[r²SCAN+rVV10] monoclinic CsLiInBr3 [P21/m]: closest Li–Br contact distance = 2.48 angstrom, closest In–Br contact distance = 2.94 angstrom, closest Cs–Br contact distance = 3.54 angstrom
[DFT-HSE06] monoclinic Cs2GeTe3 [C2/m]: calculated electronic band gap = 1.56 eV
[DFT-HSE06] trigonal ordered GaSi0.5Ge0.5O3 [P31m], pressure: 3 GPa: calculated electronic band gap = 4.87 eV
[DFT-r2SCAN] tetragonal Mg2Pd4Pt2P [I4/mmm]: reflectivity (450 nm) = 50 %, reflectivity (550 nm) = 51 %, reflectivity (633 nm) = 60 %, reflectivity (650 nm) = 62 %
[r²SCAN + SOC] SmOCl [P4/nmm], holes: thermopower S with 1e+18 carriers/cm³ at 900 K = 866 uV/K, thermopower S with 1e+19 carriers/cm³ at 900 K = 667 uV/K, thermopower S with 1e+20 carriers/cm³ at 900 K = 469 uV/K, thermopower S with 1e+21 carriers/cm³ at 900 K = 274 uV/K
[r²SCAN+rVV10] rhombohedral BaGeF6(10-10) on top of monoclinic TaON(100): work of separation per unit area = 0.724 J m-2, smallest cross-interface atomic separation = 2.23 angstrom, interface dipole (ID) = -0.810 eV
[r²SCAN+rVV10 with HSE06 band edges] orthorhombic BaPd(010)/orthorhombic SrIn2O4(001) (remark: this method failed a lab check: a barrier's change between two metals on one substrate): Schottky barrier Φ_n = -0.08 eV, Schottky barrier Φ_p = 3.57 eV
[DFT-r2SCAN] monoclinic SrCaYRuO6 [Pc]: V/N = 13.2 Å³ per atom
[DFT-r2SCAN] tetragonal LaRhIrGe2 [I-4m2]: closest Ir–Ge contact distance = 2.47 angstrom, closest Rh–Ge contact distance = 2.47 angstrom, closest La–Ge contact distance = 3.26 angstrom
[BLYP] trigonal BiTeI (bismuth telluroiodide) [P3m1] (remark: it relaxed far from the starting structure; without LO-TO splitting): top zone-centre optical mode = 135 cm⁻¹ [experiment: highest zone-centre phonon 150 cm⁻¹ (trigonal layered ambient-pressure phase, single crystal, polarised Raman spectroscopy)]
[r²SCAN+rVV10 with HSE06 band edges] trigonal WSeS (tungsten sulfoselenide) [P-3m1], vacant selenium site (Va_Se), defect at 2d (1/3, 2/3, 0.44), optimal synthesis conditions for its formation: formation energy E_f of the defect with charge 0 for a Fermi level at the top of the valence band = 1.83 eV, formation energy E_f of the defect with charge -1 for a Fermi level at the top of the valence band = 3.09 eV, formation energy E_f of the defect with charge -2 for a Fermi level at the top of the valence band = 4.06 eV
[DFT-r2SCAN] orthorhombic Fe3NiP2 [Pmc21]: shear modulus = 98.2 GPa, modulus of elasticity = 256 GPa, Poisson's ratio = 0.30, D_calc = 7.29 g/cm^3, incompressibility K = 213 GPa, A_U = 0.13
[DFT-r2SCAN] tetragonal Zr2NbZn [P4/mmm]: heat of formation = -0.11 eV atom⁻¹
[DFT-r2SCAN] orthorhombic InNbO4 (indium niobate) [Cmmm]: O 2p PDOS per atom integrated over occupied states = 4.9, band center ε_2p − E_VBM of occupied O states = -2.38 eV
[r²SCAN+U] Na5V3Cl12 [P-62m]: closest V–Cl contact distance = 2.45 angstrom, closest Na–Cl contact distance = 2.82 angstrom
[DFT-r2SCAN] cubic Laves phase YFe2: mean net atomic charge of Y from Bader analysis = 1.39 e, mean net atomic charge of Fe from Bader analysis = -0.70 e
[DFT-r2SCAN] LiSc2Cl6 [R3]: electric field gradient (EFG) V_zz at lithium nuclei = -0.016 ×10²¹ V/m², η_Q(Li) = 0.00, Li NQCC (absolute value) = 0.016 MHz, highest nuclear quadrupole resonance frequency of lithium = 0.008 MHz
[DFT-HSE06] monoclinic Sn5SiO12 [Cm]: CBM effective mass = 0.34 m₀
[PET-MAD-S 1.6 (machine-learned potential)] orthorhombic ordered Ga0.2Al0.8As [Imm2]: Debye characteristic temperature from elastic data = 367.4 K
[DFT-r2SCAN] orthorhombic Ag3Ge2 [Cmcm]: V/N = 19.4 Å³ per atom
[DFT-r2SCAN] orthorhombic Ga2S3 (gallium(III) sulfide) [Imm2], (0 1 0) face, terminated by GaS over S, from the bulk band edges: surface ionization potential = 6.32 eV
[r²SCAN with HSE06 band edges] largely disordered Sc3Nb/a-Al2O3 interface, interfacial oxygen 2 nm⁻² (remark: a learned potential made the glass; doubtful): Schottky barrier Φ_p = 5.141 eV
[r²SCAN with HSE06 band edges] double perovskite Sr2YSbO6, fluorine-for-oxygen substitution (F_O), 4e site at (0.19, 0.02, 0.27), most favorable growth conditions for the defect: energy of defect formation with the Fermi level at the gap centre = 0.67 eV
[DFT-r2SCAN] monoclinic LaYRe2CSi2 [Cm]: DOS near E_F (about ±0.2 eV) = 0.508 states/eV per atom